Formula, Symmetry, Case, Method, Remark, Result, observed
zinc-blende SiGe, F-43m, +2.4% uniaxial strain along [001], r²SCAN, -, V/N 21.6 Å³ per atom, -
Bi1 Ge1 I1 O2, I4mm, -, MACE-MPA-0 (machine-learned potential), without LO-TO splitting, highest-frequency Γ mode without LO–TO splitting 387 1/cm, -
B8 Ba4 Br3 Ga2 Na1 O18, P4₂nm, -, r²SCAN, -, electron effective mass m* 0.54 m0, -
Zn5STe4, I-4, -, HSE06, -, theoretical energy band gap 2.24 eV, -
Co1 Ni3, P4/mmm, -, vdW-DF2, -, net spin moment 0.87 μB/atom, "Co1 Ni3 (alloy, Fm-3m): saturation moment per atom = 0.9625 μB (magnetic induction)"
FePb2C6N6, P-3, "sheet, 1 layer", HISS, -, surface electron affinity χ 0.73 eV, -
β-triboron silicide, -, -, r²SCAN with spin–orbit coupling, -, "undoped a-axis Seebeck coefficient at 900 K 308 μV K⁻¹; undoped thermopower at 900 K with ∇T along b -829 μV K⁻¹; S_c (undoped, 900 K) -31 μV K⁻¹", -
Be4 Hg1 S1 Se4, R3m, -, PBEsol, -, V/N 18.4 Å³ per atom, -
Mn1 Nd2 Ni1 O6, P2₁/c, -, r²SCAN+U, -, "rms displacement u_rms of Mn along [100] at T = 298 K 0.054 Å; Mn rms displacement from equilibrium along b, ⟨u_b²⟩^(1/2), at 298 K 0.055 Å; u_rms,∥c(Mn, 298 K) 0.053 Å; rms displacement u_rms of O along [100] at T = 298 K 0.075 Å; O rms displacement from equilibrium along b, ⟨u_b²⟩^(1/2), at 298 K 0.078 Å; u_rms,∥c(O, 298 K) 0.075 Å", -
ordered K₀.₂Na₀.₈Br, C2/m, -, r²SCAN+rVV10, -, V/N 27.4 Å³ per atom, -
SrTiO₃(100)/hexagonal MoS₂(0001), -, -, r²SCAN+rVV10, -, ideal work of separation 0.514 J/m²; minimum distance across the interface d_min 2.85 Å; dipole potential step across the interface 0.239 eV, -
As1 Ga3 N3 Sc1, P3m1, -, PBEsol, without LO-TO splitting, highest-frequency Γ mode without LO–TO splitting 605 1/cm, -
Cr1 N5 Nb2 Ti2, R3̄m, "R3̄m-type order, 43% pairs of dissimilar atoms", r²SCAN, -, net spin moment 0.26 μB/atom, -
ordered Mg₀.₅Hg₀.₅O, R3̄m, -, r²SCAN, -, specific isochoric heat capacity c_v at T = 298 K 0.309 J g⁻¹ K⁻¹, -
Ba3BAsS7, Pnma, -, r²SCAN+rVV10, -, enthalpy of formation -1.49 eV per atom, -
BeSe(110) deposited on BaSnO₃(110), -, -, r²SCAN+rVV10 with HSE06 band edges, -, VBO (BeSe relative to BaSnO₃) 2.06 eV; CBO (BeSe relative to BaSnO₃) 2.82 eV, -